- NbS8Sn2W (Cm), freestanding sheet, 2-layer: PBE+D3(BJ) energy of cleavage 0.44 J/m2
- potassium hydride (Fm-3m): PET-OMAD-S (machine-learned potential) V/N 22.0 Å3/atom; vs observed: volume 23.15 Å³/atom (diffraction)
- Bi5Cl3O8Sr2 (P4/mmm): r2SCAN+rVV10 density 7.29 g/cm³, E_coh per atom 4.26 eV/atom
- AlGaK2Te4 (I-42m): r2SCAN+rVV10 magnetic moment 0.00 μB per atom